SrMo0.75Ru0.25O3 (space group P4/mmm), disordered solid solution by HSE06 → calculated band gap 0.0 eV
strontium phosphide (space group P-3m1) by r2SCAN+rVV10 → energy above the convex hull 12 meV atom⁻¹, cohesion energy 3.84 eV/atom, mass density 3.55 g/cc; vs experiment: Sr3P2 (phase not stated): density = 2.68 g/cm³
Ba3InRhO6 (space group R-3c) by r²SCAN → ε∞ 4.84, ε_ion 9.61, index of refraction 2.20, birefringence 0.202, below-bandgap Fresnel reflectance 0.141, clamped-ion polarisability 23.2 Å³ per formula unit
MgO (space group Fm-3m), Al on Mg's site next to Sc on Mg's site by r²SCAN → association energy for (Al_{Mg}-Sc_{Mg})[2+] formed from Al_{Mg}[+] + Sc_{Mg}[+] (energy cost of separating the pair) -0.46 eV, association energy for (Al_{Mg}-Sc_{Mg})[+] formed from Al_{Mg}[+] + Sc_{Mg}[0] (energy cost of separating the pair) 0.08 eV
CuAu-ordered copper aluminum disulfide, substitutional silicon on the aluminum site (Si_{Al}) by r2SCAN with HSE06 band edges → unpaired electron count at charge +1 0.00, unpaired electron count at charge 0 1, unpaired electron count at charge -1 0.00
UFe2Si2 (space group I4/mmm), +2.25% biaxial strain in the (001) plane by PBEsol → net magnetic moment μ 0.1 μB per atom
2H-tungsten diselenide, vacancy-nitrogen pair (Va_{Se}–N_{Se}) by HSE06 → association energy for (N_{Se}-Va_{Se})[+] formed from N_{Se}[0] + Va_{Se}[0] + h⁺ (energy cost of separating the pair) 1.23 eV, association energy for (N_{Se}-Va_{Se})[0] formed from N_{Se}[0] + Va_{Se}[0] (energy cost of separating the pair) 0.72 eV, association energy for (N_{Se}-Va_{Se})[-] formed from N_{Se}[-] + Va_{Se}[0] (energy cost of separating the pair) 0.07 eV
FeRh2Ir8 (space group C2/m) by r²SCAN → DOS(EF) 0.95 per eV per atom
half-Heusler TiPdSn (space group F-43m) by HSE06 + spin-orbit coupling → S_undoped(600 K) -149 uV/K, S_undoped(900 K) -80 uV/K
Ti10ON (space group P-1), +1% uniaxial strain along [001] by PET-OMat-S (machine-learned potential) → elastic strain energy 0.825 meV atom⁻¹, σ (uniaxial, tension positive) 1.767 GPa
Cd2GeS4 (space group I-4) by HLE17 → CBM effective mass 0.31 m_0
Y2MgZrO6 (space group P21/c) by HSE06, of the electrons alone, at long wavelengths → birefringence 0.052, index of refraction 1.966
MnNi2Cu (space group I-4m2) by r²SCAN → worst-axis ρ0λ 15.4 ×10⁻¹⁶ Ω m², current spin polarization 12 %
Pd5Te3 (space group P321) by r2SCAN+rVV10 → cell volume per atom 20 Å³ per atom
LiTa3O8 (space group Cm) by PBEsol → heat of formation -2.8 eV/atom
Co2ZrAl (space group Fm-3m) by r²SCAN → 1D u_rms(Co) at 298 K 0.068 angstrom, 1D u_rms(Zr) at 298 K 0.058 angstrom, 1D u_rms(Al) at 298 K 0.069 angstrom
amorphous SiMgOxNy (Si:Mg = 78:22, O:N = 22:78) by r2SCAN+rVV10 (remark: a learned potential made the glass) → ρ 2.960 g/cc, Young's modulus of elasticity 207 GPa, average cation CN 4.20, average bond distance 1.832 angstrom, energy of formation from the elements -1.50 eV/atom
Ta6Nb5Au (space group Immm) by r²SCAN → N(EF) including spin-orbit coupling 0.99 per eV per atom
Ca2Pt4CuSn3 (space group P-4m2) by r²SCAN → DOS(EF) 0.50 per eV per atom
barium titanate (space group Amm2), substitutional tantalum on the titanium site (Ta_{Ti}), in the growth that favours it most by r2SCAN with HSE06 band edges (remark: further charges may be stable; By its imaginary polar vibration the perfect crystal would distort at 0 K, and these numbers are for the undistorted form) → formation energy at the VBM for charge state +1 -3.27 eV, formation energy at the VBM for charge state 0 0.39 eV
Rh3Ga5 (space group P-1) by r²SCAN → N_4d(EF) of Rh in states/(eV·Rh atom) 0.37, N_4s(EF) of Ga in states/(eV·Ga atom) 0.026, N_4p(EF) of Ga in states/(eV·Ga atom) 0.12
Ca2MnAlSe5 (space group Cmc21) by r²SCAN → average QTAIM atomic volume of Ca 14.3 Å^3, average QTAIM atomic volume of Mn 11.9 Å^3, average QTAIM atomic volume of Al 6.0 Å^3, average QTAIM atomic volume of Se 33.7 Å^3
magnesium germanium phosphide (space group P-4m2), -0.5% uniaxial strain along [100] by r²SCAN → calculated direct gap Eg,dir 0.582 eV; vs experiment: unstrained MgGeP2 (sphalerite, F-43m): band gap = 2.0 eV
Cr2Cu2SbS6 (space group C2/m), spins parallel by HSE06 → highest spin moment of any atom 2.671 μ_B
Nb6NiPd (space group I4/mmm) by r²SCAN → N_4d(EF) of Nb in states/(eV·Nb atom) 1.00, N_3d(EF) of Ni in states/(eV·Ni atom) 0.89, N_4d(EF) of Pd in states/(eV·Pd atom) 0.45
CdIn35Bi35O (space group Pm), no spin by r2SCAN+rVV10 → cell volume per atom 30 Å³ per atom
KCd2P3O10 (space group P21/m) by r²SCAN → energy spacing of the two uppermost valence bands 0.00 eV
silver niobate (space group Pbcm) by r²SCAN → calculated band gap 2.1 eV; vs experiment: band gap = 2.8 eV (polycrystal, UV-vis absorption)
Li4WO5 (space group P-1), at 300 K by r²SCAN → phonon thermal conductivity (κph) 2.4 W m⁻¹ K⁻¹, κL (isotopically pure) 2.5 W m⁻¹ K⁻¹, lattice thermal conductivity at a grain size of 100 nm 2.0 W m⁻¹ K⁻¹, lattice component of thermal diffusivity 0.70 mm²/s, constant-volume heat capacity 3.47 MJ/(m³ K), heat-capacity-weighted anharmonic linewidth-to-frequency ratio in percent 5.9
Fe2Rh9Cu (space group P4/mmm) by r²SCAN → mean Bader charge on iron atoms 0.80 e, mean Bader charge on rhodium atoms -0.21 e, mean Bader charge on copper atoms 0.26 e
TaBF8 (space group P-1) by r2SCAN+rVV10 → cell volume per atom 13 Å³ per atom
cotunnite hafnium oxide (space group Pnma) by r²SCAN → ε∞ 5.32, ε_ion 21.0, index of refraction 2.31, birefringence 0.029, below-bandgap Fresnel reflectance 0.156, clamped-ion polarisability 4.19 Å³ per formula unit; vs experiment: HfO2 (phase not stated): electronic permittivity = 4 (from refractive index squared), refractive index = 1.95 (infrared)